Measured properties

composition	unit cell volume (experimental) [Å³]
LaBO3 (Pnma, 20 atoms per cell, 296 K, diffraction)	247.8
Ba2InSbSe5 (Cmc21, Z = 4, 153 K, diffraction)	1064
C6H9ON3S (P21/c, Z = 4, 173 K, diffraction)	801.2
Mg2Th (C15, Fd-3m, 24 atoms per cell, 1073 K)	633.2
CoO (zinc blende, F-43m, 8 atoms per cell)	93.82
Ca2S2O9 (P31, 39 atoms per cell, diffraction)	529.9
Ni3Si (Cu3Au type, Pm-3m, 4 atoms per cell)	43.02
Ga2Sn2S5 (Pna21, 36 atoms per cell, diffraction)	839.8
Tb3Fe5O12 (garnet, Ia-3d, 160 atoms per cell, polycrystal, 614 K, neutron diffraction)	1939
Bi2Te3 (trigonal, R-3m, hexagonal axes, 15 atoms per cell)	504
AgHgSBr (Pmma, Z = 4, diffraction)	423.9
CaWO4 (I41/a, Z = 4, diffraction)	312.6